First-principles data

Al1 N4 Sc2 Y1 (I-4m2); PET-OMat-S+D3(BJ) (machine-learned potential); atomic volume: 12 Å3/atom
cubic antiperovskite Ca<sub>3</sub>SnN; vdW-DF-C09; atomic volume: 23 Å3/atom
Ce2O2Te (I4/mmm), (101) surface, 3.9 Å film; PBE (remark: doubtful); N(E) within ~0.2 eV of E<sub>F</sub>: 3.527 states/eV per atom
C1 Li4 O6 Zr1 (C2); MACE-MPA-0 (machine-learned potential); atomic volume: 12 Å3/atom
lithium tetrafluoroaluminate (C2/m); r2SCAN; atomic volume: 16 Å3/atom
Al1 Na1 S2 (R-3m), compare: structure; LDA against the same structure; ΔE (LDA) relative to the lower-lying structure reported for this attempt: -32 meV atom⁻¹
zinc-blende GaAs (F-43m); Tersoff (force field); atomic volume: 23 Å3/atom [experimental value: volume = 22.59 Å³/atom (diffraction)]
As2 B1 Ga1 (R3m), (0001) in-plane biaxial strain of -2.25%, no out-of-plane cell relaxation; LAK; E<sub>strain</sub>: 13.71 meV atom⁻¹; mean in-plane stress (negative in compression): -5.443 GPa
ordered VSb<sub>0.5</sub>P<sub>0.5</sub> (Cmcm); r2SCAN; mass density: 6.18 g cm⁻³; decomposition energy (negative if stable): 169 meV atom⁻¹; energy of cohesion: 4.31 eV/atom; density of states at the Fermi energy: 0.34 per eV per atom
Hg3 Mo2 O8 (C2/m); r2SCAN+D4; mass density: 6.77 g cm⁻³
KTaSe3 (Pm-3m); PET-OMAD-S (machine-learned potential); atomic volume: 26 Å3/atom
PbGeO4 (I41md); PET-OMAD-S (machine-learned potential) (remark: doubtful: the cell is unstable against strain in DFT); K<sub>0</sub>: 151 GPa
LiBr<sub>3</sub>·2H<sub>2</sub>O (P1); r2SCAN+rVV10; static relative permittivity: 10
CdI2-type zirconium diselenide; r2SCAN with independent particles and r2SCAN's gap, where absorption reaches 1 per μm (remark: by direct transitions alone, 0.67 eV above the indirect gap); photon energy at α = 1 × 10⁴ cm⁻¹: 1.43 eV
H1 Li1 O6 V2 (P2/c); r2SCAN+rVV10 (remark: without LO-TO splitting); top zone-centre optical mode: 1370 cm^-1
Al1 Cu1 (P3m1); PET-OMAD-S (machine-learned potential); atomic volume: 13 Å3/atom [experimental value: Al1 Cu1 (C2/m): volume = 14.03 Å³/atom (diffraction)]